We ran PBEsol on Nb2RhSi2 (space group P4/mbm) and found that its DOS within ~0.2 eV of EF is 0.634 states/eV per atom, its Voigt–Reuss–Hill shear modulus is 103.3 GPa, its Young's modulus E in the Hill approximation is 267.8 GPa, its elastic stiffness coefficient c11 is 356.9 GPa, its elastic stiffness coefficient c12 is 141.7 GPa and its elastic stiffness coefficient c13 is 182.3 GPa.

We ran WC+SOC on alpha-yttrium dicarbide and found that its DOS within ~0.2 eV of EF is 0.262 states/eV per atom and its mean Fermi speed is 9.155 10⁵ m/s.

We ran AM05 on RhCu5 (space group P4/mmm) and found that its DOS within ~0.2 eV of EF is 0.681 states/eV per atom.

When NiSiP2 (space group P-4m2) ((001)-plane biaxial strain: +0.5%) is calculated with GAM, the DOS within ~0.2 eV of EF is 0.434 states/eV per atom, the mean Fermi speed is 4.618 10⁵ m/s, the strain energy is 0.371 meV atom⁻¹ and the mean in-plane normal stress in the tension-positive convention is 0.686 GPa.

We ran HSE06 on AuSbSe (space group C2/m) and found that its DOS within ~0.2 eV of EF is 0.151 states/eV per atom.

We ran r2SCAN on VTe2 (vanadium ditelluride) (space group R3m) (in the TaTe2 lattice) and found that its DOS within ~0.2 eV of EF is 0.268 states/eV per atom, its mean Fermi speed is 2.085 10⁵ m/s, its degree of spin polarisation around EF is 76.02 % and its largest on-site spin moment is 1.358 μ_B.

We ran LDA (VWN) on Ni8N (space group Fm-3m) and found that its DOS within ~0.2 eV of EF is 1.444 states/eV per atom, its degree of spin polarisation around EF is -38.45 % and its largest on-site spin moment is 0.566 μ_B.

When a (010)-oriented Ti2VN3 surface (space group P21/m) (7.4-Å-thick slab) is calculated with PBEsol, the DOS within ~0.2 eV of EF is 0.602 states/eV per atom.

We ran HSE06 on MoPt (space group P-6m2) and found that its DOS within ~0.2 eV of EF is 0.611 states/eV per atom and its mean Fermi speed is 6.670 10⁵ m/s.

When the (110) surface of YbPb (space group P4/mmm) (7.5 Å film) is calculated with r2SCAN (remark: doubtful), the DOS within ~0.2 eV of EF is 2.380 states/eV per atom.

When Pd2Si (palladium silicide) (space group P4/nmm) is calculated with r2SCAN, the DOS within ~0.2 eV of EF is 0.126 states/eV per atom, the Drude plasma energy ħω_p averaged over directions is 3.609 eV, the unscreened plasma energy in the basal plane is 3.724 eV, the free-carrier plasma energy in the c direction is 3.366 eV, the orientation-averaged ρλ product is 29.40 10⁻¹⁶ Ω m² and the in-plane ρ0 × λ (⊥ c) is 26.89 10⁻¹⁶ Ω m². Measurements on Pd2Si (P-62m) find a plasma energy of 2.8 eV (Drude fit to optical constants).

We ran HISS on ScAsS2 (space group C2/c) and found that its DOS within ~0.2 eV of EF is 0.225 states/eV per atom.